Benchmark for EuCo2P2 (I4/mmm)

Lattice constant a. Measurements give 3.765 Å (tetragonal ThCr2Si2-type, 300 K, diffraction) and 3.76 Å (ThCr2Si2-type tetragonal, 300 K, powder XRD). Calculations give 3.805 Å with PBEsol.

Lattice constant c. Measurements give 11.348 Å (tetragonal ThCr2Si2-type, 300 K, diffraction) and 11.337 Å (ThCr2Si2-type tetragonal, 300 K, powder XRD). Calculations give 9.664 Å with PBEsol.

Band gap. In the lab it is 0 eV (a metal, no gap). Calculations give 0.00 eV with PBEsol, 0.00 eV with HSE06, 0.00 eV with optPBE-vdW, 0.00 eV with PBE, 0.00 eV with r2SCAN, 0.00 eV with HISS, 0.00 eV with PBEsol+SOC and 0.00 eV with LDA (VWN).